Calculated properties

C15 ScIr2 (Fd-3m); revTPSS; formation enthalpy -0.69 eV per atom; vs lab value: formation enthalpy -198.9 kJ/mol (powder, direct synthesis calorimetry)
RbTaMoO6 (Imma); r2SCAN; NN Mo–O separation 1.89 Å; NN Ta–O separation 1.96 Å; NN Rb–O separation 3.12 Å
MgMnHfSe4 (Imma), at 300 K; r2SCAN; intragrain lattice thermal conductivity along a for a grain size of 100 nm 1.2 W m-1 K-1; intragranular κ_lat along the b axis (grain size 100 nm) 1.8 W m-1 K-1; intragrain lattice thermal conductivity along c for a grain size of 100 nm 1.1 W m-1 K-1
AgBi2SbS5 (Cmc21); r2SCAN+rVV10; second-order elastic constant C11 94.6 GPa; second-order elastic constant C12 20.0 GPa; second-order elastic constant C13 31.5 GPa; second-order elastic constant C22 65.8 GPa; second-order elastic constant C23 24.7 GPa; second-order elastic constant C33 46.5 GPa
Nb2O5 (P1), Cl_O, site 1a at 0.62 0.4 0.85; r2SCAN with HSE06 band edges (remark: further charges may be stable); zero-phonon line energy E_ZPL for capture of a hole by the defect with charge 0 2.75 eV; relaxation energy for hole capture in charge state 0 0.61 eV; avg. phonon energy (h⁺ capture at q = 0) 85 meV; S (Huang–Rhys, lower bound) for h⁺ capture at q = 0 7.1; free-to-bound emission peak (radiative hole capture, initial q = 0) 2.15 eV
TiNb2Mn4Zn (P4/mmm); r2SCAN; net magnetization 0.00 Bohr magnetons per atom
LaY2Pd4Ga2 (C2/m); r2SCAN; main component Vzz of the EFG tensor at La -11.0 ×10²¹ V/m²; lanthanum electric field gradient (EFG) asymmetry parameter 0.40; La quadrupolar coupling constant CQ (absolute value) 54.7 MHz; highest La NQR frequency 11.5 MHz; main component Vzz of the EFG tensor at Y 4.30 ×10²¹ V/m²; yttrium electric field gradient (EFG) asymmetry parameter 0.81
Rb3Mg2US6 (C2/m); r2SCAN+rVV10 shifted to the HSE06 gap; refractive index at 589 nm normal to the ab plane 2.15; refractive index for 589 nm light polarised parallel to the a-axis 2.25; nb(589 nm) 2.25
Nb6IrAu (Pm-3); r2SCAN; second-order elastic constant C11 401 GPa; second-order elastic constant C12 120 GPa; second-order elastic constant C44 68.7 GPa
Ta2V2CN (P3m1); PBEsol; minimum optical phonon frequency ω_min at the Γ point (imaginary modes negative) 75.82 cm⁻¹; basal-plane ρe-ph at 300 K 23.20 uOhm cm; c-axis electron-phonon resistivity at 300 K 20.18 uOhm cm; electron-phonon coupling parameter 0.369; electron mean free path λ (300 K) 6.444 nm
Y5Zn2 (C2/c); r2SCAN; main component Vzz of the EFG tensor at Zn 4.32 ×10²¹ V/m²; zinc electric field gradient (EFG) asymmetry parameter 0.60; Zn quadrupolar coupling constant CQ (absolute value) 12.7 MHz; highest Zn NQR frequency 3.60 MHz
TaPd3Si2 (P4/mmm); r2SCAN+D3(BJ)-ATM; average DOS within approximately ±0.4 eV of the Fermi level 0.579 states/eV per atom
VSiAs (P4/nmm); r2SCAN; intrinsic resistivity at 300 K 28.0 uOhm cm
VBiO3 (Pnma), (100) surface, 5.6 Å film; r2SCAN; average distance from each atom to its closest neighbor 1.941 Å; z_max − z_min of the slab's atomic positions 4.552 Å; closest atom–atom distance 1.815 Å
LaSn3 on SiGe (110); r2SCAN with HSE06 band edges (remark: this method failed its lab check); n-type SBH 0.58 eV; p-type SBH 0.46 eV
CsK2Ho(PO4)2 (P-3m1), electrons in the conduction band; HSE06; highest power factor normalised by the relaxation time at 300 K 2.9 ×10¹⁰ W/(m K² s); highest power factor normalised by the relaxation time at 600 K 9.9 ×10¹⁰ W/(m K² s); highest power factor normalised by the relaxation time at 900 K 19 ×10¹⁰ W/(m K² s)
TaV2C2 (Immm); r2SCAN; minimum optical phonon frequency ω_min at the Γ point (imaginary modes negative) 144.0 cm⁻¹
Ac2AgO4 (I4/mmm); r2SCAN; DOS at the Fermi level 0.083 per eV per atom
CsFeF3 (C2/c); r2SCAN+U; calculated min. direct gap 3.38 eV
CaBi2O4 (C2/m); r2SCAN; frequency of the strongest IR mode 254 cm⁻¹; absolute infrared intensity of the most intense band 2018 km/mol; total infrared intensity 5905 km/mol; highest LO frequency of the IR-active modes 576 cm⁻¹
ZrAg3In (Cmcm); r2SCAN; imaginary dielectric function ε2 (interband only) at 0.5 eV 42; imaginary dielectric function ε2 (interband only) at 0.75 eV 33; imaginary dielectric function ε2 (interband only) at 1 eV 30; imaginary dielectric function ε2 (interband only) at 1.25 eV 25; imaginary dielectric function ε2 (interband only) at 1.5 eV 21; imaginary dielectric function ε2 (interband only) at 2 eV 19
Ag9AlS6 (P1); r2SCAN; main component Vzz of the EFG tensor at Al 0.84 ×10²¹ V/m²; aluminum electric field gradient (EFG) asymmetry parameter 0.35; Al quadrupolar coupling constant CQ (absolute value) 2.98 MHz; highest Al NQR frequency 0.872 MHz
MgCdHgTe3 (Cm), (010)-oriented surface, 9.2 Å film; LDA; surface electron affinity χ 4.18 eV
Zr2MoPd (P4/mmm); r2SCAN; lightness (L*) 79; a* value 0.00; color parameter b* 0.00; C* 0.00